Simulation summary

Calculations on orthorhombic Rb2Se3 [Cmc2_1, No. 36] with optB86b-vdW yield a magnetic moment of 0.00 μB/atom. With r2SCAN+rVV10, we obtain for monoclinic Tl4OTe [P2_1/m, No. 11] a mean Bader basin volume (Tl) of 31.4 Å³, a mean Bader basin volume (O) of 14.9 Å³ and a mean Bader basin volume (Te) of 40.6 Å³. Calculations on monoclinic Na3BS3(10-1) surface [C2/c, No. 15] (Na-terminated, with S beneath, from the bulk band edges) with DFT-HSE06 yield a surface ionization energy of 5.38 eV. With DFT-r2SCAN, we obtain for tetragonal SrMg2PtSn [I4mm, No. 107] a unscreened plasma energy of free electrons of 4.75 eV, a least unscreened plasma energy over polarisations of 3.94 eV, a lowest plasmon of 10.85 eV, a plasmonic quality −ε1/ε2 at 633 nm of 0.39, a sunlight absorbed by an opaque piece of 41 % and a daylight through a 10 nm film of 31 %. With r2SCAN+rVV10, we obtain for GaI2Cl [P-1] an electron effective mass of 1.20 m_e. Calculations on tetragonal Ce2TaIr4Si3 [P-4m2, No. 115] with DFT-r2SCAN yield a volume of 17.7 Å³/atom. Calculations on triclinic Ti4N5(-311) surface [P-1, No. 2] with DFT-r2SCAN yield a work function of 3.81 eV. Calculations on rhombohedral K2Ca2(CO3)3 [R3, No. 146] with DFT-r2SCAN yield a highest polar longitudinal frequency of 1531 cm-1. Calculations on tetragonal YAgCr2O8 [I-4m2, No. 119] with DFT-r2SCAN yield a highest phonon frequency of 992 cm-1, a highest longitudinal phonon frequency at gamma of 980 cm-1, a mean phonon frequency of 377 cm-1, a Debye temperature of the mean phonon frequency of 723 K, a widest phonon gap of 378 cm-1 and a zero point energy of 70.1 meV/atom. Calculations on AgCuZnSiTe4 [I-4] with r2SCAN+rVV10 shifted to the HSE06 gap yield a refractive index at long wavelengths of 3.11, an electronic permittivity of 9.68, a refractive index at 589 nm of 3.36, a birefringence at long wavelengths of 0.092, a birefringence at 589 nm of 0.611 and an onset of direct absorption at 1 per μm of 1.04 eV. Calculations on SiAlBZrOxNy glass (Si:Al:B:Zr = 53:24:18:5, O:N = 78:22) with r2SCAN+rVV10 (remark: a learned potential made the glass) yield a density of 2.611 g/cm³, a Young's modulus of 90.870 GPa, a mean coordination of the cations of 3.957, a mean bond length of 1.692 Å and a formation energy of -2.487 eV/atom. Calculations on neutral V_Rb in monoclinic RbKAuSb [P2_1/m, No. 11] (32 atoms per supercell) with DFT-r2SCAN yield a mean outward shift of the defect site's first shell of neighbours of -0.061 Å and a largest shift of a host atom of 0.603 Å. With r2SCAN+rVV10 shifted to the HSE06 gap, we obtain for C10H16N6S [P-1] a refractive index at long wavelengths of 1.76, an electronic permittivity of 3.08, a refractive index at 589 nm of 1.79, a birefringence at long wavelengths of 0.209, a birefringence at 589 nm of 0.234 and a Abbe number of 27. Calculations on monoclinic C4H7N3O2 [P2_1/c, No. 14] with r2SCAN+rVV10 yield an electron effective mass of 6.20 m_e. With r2SCAN+rVV10, we obtain for BaSnS2 [Pm] an electron density of states mass of 0.63 m_e, an effective density of conduction states at 300 K of 1.3e+19 per cm³, a distance to the next conduction band of 1.35 eV, a hole mass of 0.39 m_e, a hole density of states mass of 0.53 m_e and an effective density of valence states at 300 K of 9.6e+18 per cm³. With DFT-r2SCAN, we obtain for monoclinic In10SnS14 [Pm, No. 6] an electrons per atom (filled shells, In 5s) of 1.0, a band centre from the valence band top (filled shells, In 5s) of -5.73 eV, an electrons per atom (filled shells, In 5p) of 1.5, an electrons per atom (filled shells, Sn 5s) of 1.8, a band centre from the valence band top (filled shells, Sn 5s) of -5.32 eV and an electrons per atom (filled shells, Sn 5p) of 1.6. Calculations on the tetragonal zinc tin phosphide (100)/orthorhombic cesium peroxide (011) heterojunction with r2SCAN+rVV10 with HSE06 band edges yield a valence offset (film less substrate) of -0.52 eV and a conduction offset (film less substrate) of -2.03 eV. Calculations on orthorhombic Ag2O3 [Fdd2, No. 43] with DFT-r2SCAN (remark: signs depend on the cell's orientation) yield a piezoelectric stress coefficient (e15) of 0.22 C/m², a piezoelectric stress coefficient (e24) of -0.03 C/m², a piezoelectric stress coefficient (e31) of 0.36 C/m², a piezoelectric stress coefficient (e32) of 0.21 C/m² and a piezoelectric stress coefficient (e33) of 0.07 C/m². Calculations on 3R-NbS2 [R3m] (+1.5% shear strain between [11-20] and [1-100]) with GFN1-xTB (tight binding) yield a lowest optical phonon at the zone centre (negative if imaginary) of 153.8 cm⁻¹. Calculations on Tm6ReO12 [R-3] with DFT-r2SCAN yield a mean on site force constant (Tm) of 257 N/m, a mean on site force constant (Re) of 597 N/m and a mean on site force constant (O) of 198 N/m. Calculations on LaYBiAs [R3m] with r2SCAN+rVV10 yield a field gradient's asymmetry (Bi) of 0.00, a quadrupole coupling size (Bi) of 7.48 MHz, a highest NQR line (Bi) of 1.25 MHz, a field gradient Vzz (As) of -1.09 ×10²¹ V/m², a field gradient's asymmetry (As) of 0.00 and a quadrupole coupling size (As) of 8.16 MHz. Calculations on trigonal Sr3STe2 [P-3m1, No. 164] with MGGAC yield a hole mass (harmonic mean over directions) of 0.508 m_e. In experiments on MgMoO4 (C2/m), the optical gap is 4.97 eV (the energy at which the edge's Urbach tails converge, from 100 to 500 K, by optical absorption, on a single crystal). With DFT-HSE06, we obtain for tetragonal MgMoO4 [I4_1/a, No. 88] a computed band gap of 3.91 eV. With DFT-HSE06, we obtain for TlSe-type In0.5Ga0.5Te [I4/mcm, No. 140] a computed band gap of 0.00 eV.